{"formula": "tetragonal LiAlTe2", "sg": "P4_12_12", "xc": "r2SCAN+rVV10", "E_form [eV per atom]": -0.78}
{"formula": "zinc-blende LiI", "xc": "r2SCAN+rVV10", "V/N [Å³ per atom]": 32.1, "expt.": "LiI (Fm-3m): volume = 27.00 Å³/atom (diffraction)"}
{"formula": "KCuMn2O6", "sg": "Cmcm", "xc": "r2SCAN+U", "D_calc [g cm⁻³]": 3.73, "energy relative to competing phases [meV/atom]": -50}
{"formula": "cubic TaWMo2", "sg": "Fm-3m", "xc": "PBE", "D_calc [g cm⁻³]": 14.12, "energy relative to competing phases [meV/atom]": -30, "cohesive energy of the solid [eV per atom]": 7.42, "DOS at EF [per eV per atom]": 0.49}
{"formula": "trigonal NiCoSe2", "sg": "P-3m1", "xc": "r2SCAN", "modulus of elasticity in shear [GPa]": 30, "Young's modulus [GPa]": 81}
{"formula": "monoclinic Ga3Se2S", "sg": "Cm", "case": "2D slab, 1 monolayer", "xc": "PBE+D3(BJ)", "cleaving energy [J/m²]": 0.31}
{"formula": "tetragonal CoBe2Si", "sg": "I4/mmm", "xc": "PBEsol", "D_calc [g cm⁻³]": 4.71, "DOS at EF [per eV per atom]": 0.43}
{"formula": "tetragonal Tl4CdI6", "sg": "P4/mnc", "xc": "r2SCAN+rVV10", "net magnetization [μ_B/atom]": 0.00}
{"formula": "cubic ZrOsSe", "sg": "F-43m", "xc": "r2SCAN+rVV10", "V/N [Å³ per atom]": 19.1}
{"formula": "cubic CsAu", "sg": "Pm-3m", "xc": "rSCAN", "V/N [Å³ per atom]": 39.4, "expt.": "volume = 38.60 Å³/atom (293 K, diffraction)"}
{"formula": "monoclinic KVO3", "sg": "C2/m", "xc": "r2SCAN+U", "V/N [Å³ per atom]": 18.3, "expt.": "KVO3 (Pbcm): volume = 15.87 Å³/atom (diffraction)"}
{"formula": "hexagonal CaAu2Zn3", "sg": "P6/mmm", "xc": "r2SCAN", "calculated band gap Eg [eV]": 0.00}
{"formula": "cubic HfNiGe", "sg": "F-43m", "xc": "PBE", "E_form [eV per atom]": -0.74}
{"formula": "monoclinic LiCu3SeS", "sg": "P2_1", "xc": "HSE06", "calculated smallest valence-to-conduction band separation at the same k-point [eV]": 1.54}
{"formula": "hexagonal HfZr2S", "sg": "P-6m2", "xc": "r2SCAN", "calculated band gap Eg [eV]": 0.00}
{"formula": "AlAs", "case": "(111)-plane biaxial strain: -2%", "xc": "PBEsol", "CBM effective mass [m_0]": 0.31, "expt.": "unstrained AlAs (zincblende, F-43m): electron mass = 0.35 m_e (X minimum)"}